Crystal	Symmetry	System	measured	Method	Remark	Result
intermetallic MnNiCu₂	#139	-	-	DFT-r2SCAN	-	net magnetic moment 1.10 μB per atom
Ni₂GeF₈	#12	-	-	r²SCAN+U	-	elastic constant (C46) -1.9 GPa
BaSO3	Pm	-	-	DFT-r2SCAN	signs depend on the cell's orientation	Pockels coefficient (r51) 0.30 pm/V; Pockels coefficient (r23) 0.22 pm/V; Pockels coefficient (r42) 0.14 pm/V; Pockels coefficient (r33) 0.12 pm/V
RhBi2	P21/c	(010) surface, ending in Bi over Rh	-	DFT-r2SCAN	-	outer atoms move out from slab middle (Bi) 0.01 Å
intermetallic Pd₅Al₆	#71	(001) surface	-	DFT-r2SCAN	-	work function 4.73 eV
intermetallic NbPt₁₄Zn	#123	-	-	DFT-r2SCAN	-	field gradient Vzz (Nb) -2.34 ×10²¹ V/m²; field gradient's asymmetry (Nb) 0.00; quadrupole coupling size (Nb) 18.1 MHz; highest NQR line (Nb) 3.02 MHz; field gradient Vzz (Zn) -1.12 ×10²¹ V/m²; field gradient's asymmetry (Zn) 0.00
MgCu₃S₂Se₂	#160	-	-	DFT-PBEsol	-	volume 19.5 Å³ per atom
Bi₃RuO₇ (bismuth ruthenium oxide)	#20	(001) surface, Bi₂O₃ termination above 2 O, from the bulk band edges	-	DFT-r2SCAN	-	surface ionization energy 4.34 eV
VCl3	R-3	-	formation enthalpy -1.505 eV/atom (298 K, standard value quoted from the CRC Handbook)	PBE+U	-	formation energy -1.50 eV per atom
Y3Pd3InAl2	Amm2	-	-	DFT-r2SCAN	-	width of hyperbolic range 0.00 eV; mean interband ε2 from 800 to 2500 nm 30
AgCrO2	P2/c	-	-	r²SCAN+U	without LO-TO splitting	highest zone-center phonon frequency 640 cm⁻¹
CdZnSe₂ (cadmium zinc selenide)	#122	europium dopant on a cadmium site	-	r²SCAN+rVV10 with HSE06 band edges	-	unpaired electrons (charge +1) 6; unpaired electrons (charge 0) 7
Rb₂MnI₄ (rubidium manganese iodide)	#139	-2.25% biaxial strain in the (001) plane, other dimensions held	-	M06-SX	-	largest spin moment on one atom 4.556 μB
intermetallic Hf₂FeNiBi₂	#122	-	-	DFT-r2SCAN	-	electrons per atom (filled shells, Bi 6s) 1.6; band centre from the valence band top (filled shells, Bi 6s) -11.73 eV; electrons per atom (filled shells, Bi 6p) 3.6; band centre from the valence band top (filled shells, Bi 6p) -3.65 eV
wurtzite-stannite Ag₂HgSnSe₄	-	-	-	r²SCAN+rVV10	-	states at the Fermi level 0.004 per eV per atom
Sr₂Ge₃O₈	#12	O 1s core level, reference: IrO2, in space group 136	-	DFT-r2SCAN	-	binding energy from the valence band top 528.38 eV; binding energy shift -1.62 eV; initial state part of the shift -3.51 eV; screening part of the shift 1.89 eV
SrCuZn(PO₄)₂	#2	-	-	r²SCAN+U	-	Curie Weiss temperature 0.035 K
TaSe₂ (tantalum diselenide)	#187	chlorine dopant on a selenium site (site 1 of 4), 1 in 24	-	SG4	-	density of states within about 0.4 eV of the Fermi level 0.644 states/eV per atom
RbAgH₂Cl₄	#23	-	-	MACE-MPA-0 (machine-learned potential)	-	formation energy -1.00 eV per atom
intermetallic TiMnNiGa	#216	-	-	DFT-r2SCAN	-	interband ε2 (3 eV) 15; interband ε2 (5 eV) 9.6
MgZrN2	I41/amd	-	-	HSE06 with spin–orbit coupling	-	undoped Seebeck coefficient (900 K) -380 μV/K
As₄Te₃	#166	-	-	r²SCAN+rVV10	-	interband ε2 (3 eV) 11; interband ε2 (5 eV) 3.4
Sr₂MnHgO₂Se₂	#8	-	-	LDA+U	-	largest spin moment on one atom 4.392 μB
intermetallic Ca₆Ag₅Sn	#71	119Sn Mössbauer spectrum	-	DFT-r2SCAN	-	isomer shift against CaSnO3 or SnO2 (Sn) 1.99 mm/s; quadrupole splitting (Sn) 0.60 mm/s; field gradient Vzz (Sn) -7.09 ×10²¹ V/m²; field gradient's asymmetry (Sn) 0.38
intermetallic La₂CoRu₂	#71	-	-	r²SCAN with spin–orbit coupling	-	orbital moments (spins along c, Co) 0.082 μB; orbital moments (spins along a, Co) 0.084 μB
kravtsovite (PdAg₂S)	-	-	-	r²SCAN with spin–orbit coupling	The undoped crystal's own electrons and holes change the coefficient by 10 μV/K or more up to 10²¹ per cm³ at 300 K, up to 10²¹ at 600 K and up to 10²¹ at 900 K, and the second set's often at heavier doping and lower temperature too. Those values, of which some even have their sign reversed, hang on the overlap, and on giving electrons and holes the same relaxation time. r2SCAN can close a real gap. HSE06 gives these bands no gap	undoped conductivity over relaxation time (c, 300 K) 200 ×10¹⁸ per Ω m s; undoped conductivity over relaxation time (c, 600 K) 200 ×10¹⁸ per Ω m s; undoped conductivity over relaxation time (c, 900 K) 200 ×10¹⁸ per Ω m s
Hf₂₀.₁Ta₉.₁Bi₃.₂O₆₇.₆ glass	-	-	-	r²SCAN+rVV10	a learned potential made the glass	density 8.907 g/cm³; Young's modulus 123.603 GPa; mean coordination of the cations 6.214; mean bond length 2.095 Å; formation energy -3.337 eV/atom
RbBeInCl₄ (rubidium beryllium indium chloride)	#11	-	-	r²SCAN+rVV10	-	electron mass (along b) 1.5 m_e; electron mass (at 4° from the normal to the ab plane) 1.8 m_e; electron mass (at 4° from a) 4.8 m_e
LiKAl₂S₄ (lithium potassium aluminum sulfide)	#82	-	-	DFT-PBEsol	-	lowest optical phonon at the zone centre (negative if imaginary) 92.74 cm⁻¹; mean electronic relative permittivity 4.337; long-wavelength refractive index (mean over directions) 2.083; birefringence (extraordinary less ordinary index) -0.042
C₁₅H₁₇AuBrN₅	#2	-	-	DFT-HSE06	-	calculated band gap 3.87 eV
intermetallic Hf₃NbAl₂	#164	-	-	DFT-r2SCAN	-	sizes of spin moments (with spin-orbit coupling, Nb) 0.33 μB
Sb₂AsS₂	#12	chlorine dopant on a sulfur site, site 4i at 0.2 0 0.74	-	r²SCAN+rVV10 with HSE06 band edges	further charges may be stable	transition level above valence band (+1/0) 0.64 eV; transition level below conduction band (+1/0) 0.00 eV